InGaSTe (P-3m1), -1% biaxial strain in the (0001) plane
functional: HSEsol
calculated band gap E_g: 0.38 eV

InSnI3 (R3c)
functional: r2SCAN+rVV10
calculated band gap E_g: 1.22 eV

Al8La3Ca (P3m1, no. 156)
functional: r2SCAN
calculated band gap E_g: 0.00 eV

alpha-sodium metathioantimonite, on the r2SCAN structure
functional: mBJ
calculated band gap E_g: 1.48 eV
measured: band gap = 1.73 eV (monoclinic, powder, 300 K, UV-Vis diffuse reflectance)